At the r2SCAN meta-GGA level, Re$_2$RuOs [#44] shows a density of 19.40 g/cm³, a cohesive energy of 7.46 eV/atom and a states at Fermi level of 0.66 per eV per atom. According to r2SCAN meta-GGA, rhombohedral GeTe has a volume of 28 Å³ per atom. Experimentally, GeTe (Fm-3m) has a volume of 27.27 Å³/atom (diffraction). According to HSE06 hybrid DFT, CuAlTeSe [Pmm2] has a theoretical least direct gap of 1.33 eV, a density of 5.00 g/cm³ and an energy above competing phases of 38 meV/atom. At the DFT (PBE) level, Pt$_8$B$_7$ [#8] shows a shear modulus of 60 GPa and a Young's modulus of 162 GPa. At the DFT (PBEsol) level, Ta$_2$RuN$_3$ [#189] shows a formation energy of -0.9 eV per atom. At the r2SCAN+rVV10 level, NaBO$_2$ [#4] shows a magnetic moment of 0.0 μB per atom. According to r2SCAN+rVV10, Cs2PtTe2 [Immm] has a formation energy of -1.0 eV per atom. At the r2SCAN+rVV10 level, NaLiGeS$_3$ [#8] shows a density of 2.41 g/cm³ and a cohesive energy of 3.64 eV/atom. According to DFT (PBE), a (110) slab of MnCuZn$_2$ [#123] (3.8 Å film) has a density of states within about 0.2 eV of the Fermi level of 0.675 states/eV per atom, a spin polarisation near the Fermi level of -49.79 % and a largest spin moment on one atom of 3.560 μB. According to DFT (PBEsol), A-La$_2$O$_3$ has a lowest optical phonon at the zone centre (negative if imaginary) of 103.9 cm⁻¹, a mean lattice thermal conductivity at 300 K of 4.071 W/(m K), a lattice thermal conductivity across the c axis at 300 K of 4.123 W/(m K), a lattice thermal conductivity along the c axis at 300 K of 3.967 W/(m K) and a mean lattice thermal conductivity at 300 K with a single isotope of each element of 4.072 W/(m K). According to vdW-DF-C09, SrGaGeH [#156] (+3% biaxial strain in the (0001) plane) has a volume of 20 Å³ per atom. According to r2SCAN, of the electrons alone, at long wavelengths, Cs$_2$LiAlCl$_6$ [#225] has a birefringence of 0.000 and a refractive index of 1.709. At the PBEsol+DMFT at 600 K, paramagnetic level, Li$_2$TcO$_3$ [#15] (double counting: following, kelvin: 600) shows a paramagnet's gap by DMFT of 1.2 eV, a paramagnet's largest lasting local moment along one axis by DMFT of 2.6 μB and a largest instantaneous local moment along one axis by DMFT of 2.82 μB. According to DFT (PBEsol), InGaAsSb [#25] (-1.5% biaxial strain in the (001) plane) has a longest distance from As to its first shell of neighbours of 2.634 Å and a strain normal to the (001) plane of 1.491 %. At the DFT (PBEsol) level, Hf$_4$Zr$_4$C$_3$N$_5$ [#1] shows a lattice constant a of 3.231 Å, a lattice constant b of 5.601 Å and a lattice constant c of 11.20 Å. At the optB86b-vdW level, ThNBr [P4/nmm] shows a density of 8.57 g/cm³ and an energy above competing phases of -310 meV/atom. According to r2SCAN meta-GGA, PaN$_2$ [#15] has a formation energy of -0.9 eV per atom. At the r2SCAN meta-GGA level, LaLu$_5$Os$_2$Rh$_2$ [#123] shows a formation energy of -0.6 eV per atom. At the vdW-DF-C09 level, 2H-WTe$_2$ shows a lowest optical phonon at the zone centre (negative if imaginary) of 31.74 cm⁻¹. At the r2SCAN meta-GGA level, 1T-VS$_2$ (remark: the magnetic order is undecided) shows a largest atomic moment of 1.06 μB, a magnetisation of 0.21 T, a size of the spin polarisation at Fermi level of 85 % and a lead of parallel spins over the best other order of 2 meV per magnetic atom. According to HSE06 hybrid DFT, KNa$_2$Cu$_3$Sb$_2$ [#166] has a theoretical band gap of 1.1 eV. According to DFT (PBEsol), rock-salt SrS [Fm-3m] has a shear modulus (Hill average) of 34.65 GPa, a Young's modulus (Hill average) of 85.44 GPa, an elastic constant C11 of 122.9 GPa, an elastic constant C12 of 18.56 GPa, an elastic constant C44 of 26.20 GPa and a highest zone-centre vibration of the computed cell of 217.4 cm⁻¹. According to r2SCAN meta-GGA, RaBa [#166] has a volume of 70 Å³ per atom. According to DFT (PBEsol), antifluorite Sr$_2$Si has a shear modulus (Hill average) of 18.22 GPa, a Young's modulus (Hill average) of 45.67 GPa, an elastic constant C11 of 66.97 GPa, an elastic constant C12 of 12.87 GPa and an elastic constant C44 of 13.91 GPa. At the r2SCAN+rVV10 level, HfTe$_2$ [#164] shows a density of states within about 0.2 eV of the Fermi level of 0.143 states/eV per atom. At the DD-RSH-CAM with spin-orbit coupling level, Na$_4$MgGe$_2$Se$_6$ [#5] shows a theoretical excess of the least direct gap over the band gap by DD-RSH-CAM of 0.10 eV. At the DFT (PBEsol) level, Li$_4$Cl$_3$F [#221] shows a hole mass (harmonic mean over directions) of 1.520 m_e. According to DFT (PBE), MnCuZn [#74] has a formation energy of 0.0 eV per atom. At the DFT (PBE) level, Mg$_3$ZnO$_4$ [#221] (-3% biaxial strain in the (001) plane) (remark: doubtful) shows a hole mass (harmonic mean over directions) of 0.864 m_e. According to at 0 K, r2SCAN, NaBiF4 [P3, no. 143] has a largest clamped Pockels coefficient r of 3.38 pm/V, a clamped n³r in the best direction of 17.1 pm/V and a largest clamped n³r over the permittivity along the field of 0.55 pm/V. According to HSE06 hybrid DFT, Sb$_2$Te$_2$O$_{11}$ [#15] has a theoretical least direct gap of 2.51 eV. According to DFT-LDA, RbNa$_5$ [#164] (remark: doubtful: it includes the strain energy of another functional's geometry) has an energy of mixing from Rb and Na in the Im-3m structure of 28.80 meV/atom.